C10H6O2S2 in P21/c | r2SCAN+rVV10 | calculated Eg 2.1 eV
YSbBr6 in C2 | HSE06 | calculated Eg 3.8 eV
cobalt fluoride in P42/mnm | r2SCAN+rVV10 | calculated Eg 1.7 eV
Ba5In2Sb in I4/mcm | r2SCAN | calculated Eg 0.0 eV
BeAs2 in C2/c, at a pressure of 8 GPa | optB88-vdW | calculated Eg 0.4 eV
Ba3Sr2Ca in Cmmm | r2SCAN | calculated Eg 0.0 eV
Ba2Cu(BO3)2 in C2/m | HSE06 | calculated Eg 3.9 eV
CsTaN2 in I-42d | HSE06 | calculated Eg 3.2 eV; vs measured: CsTaN2 (Fd-3m): band gap = 2.2 eV (powder, diffuse reflectance)